Al1 B2 N2 P1 (I-4m2, tetragonal), -3.6% uniaxial strain along [100] | PET-MAD-S 1.6 (machine-learned potential) | average volume per atom: 9.2 Å³/atom
zinc blende beryllium telluride | PBEsol | elastic tensor component C44: 50.22 GPa | Voigt-Reuss-Hill Poisson ratio ν_VRH: 0.225 | aggregate compressional wave velocity V_P: 4.724 km/s | polycrystalline transverse sound velocity: 2.815 km/s | Debye temperature from elastic constants: 330.6 K
Mn4NI5 (P31m) | r²SCAN+U+rVV10 | average volume per atom: 30.5 Å³/atom
alpha-zirconium diiodide | r²SCAN+rVV10 | average volume per atom: 32.2 Å³/atom; vs measured: volume 31.61 Å³/atom (diffraction)
half-Heusler HfNiSi, at 2 GPa | PET-OMat-S (machine-learned potential) | min. optical phonon freq. at Γ (imag. as negative): 245.7 1/cm | average lattice thermal conductivity at 300 K: 35.26 W/m-K | average lattice thermal conductivity of the isotopically pure crystal at 300 K: 35.94 W/m-K
HfZrCN (P3m1) | PBEsol | directionally averaged resistivity–mean free path product: 13.91 10⁻¹⁶ Ω m² | (ρλ)_ab: 21.48 10⁻¹⁶ Ω m² | c-axis resistivity–mean free path product: 8.159 10⁻¹⁶ Ω m² | Voigt-Reuss-Hill Poisson ratio ν_VRH: 0.243 | aggregate compressional wave velocity V_P: 6.694 km/s | polycrystalline transverse sound velocity: 3.900 km/s
AlSb (0.95 µm, 1e15 cm⁻³ doping) | VASP (mBJ) (remark: an upper limit) | decimal logarithm of the current density due to tunnelling at breakdown: -20 A/cm²
Zn2AuGe (F-43m) | PET-OMat-S (machine-learned potential) | average volume per atom: 17.3 Å³/atom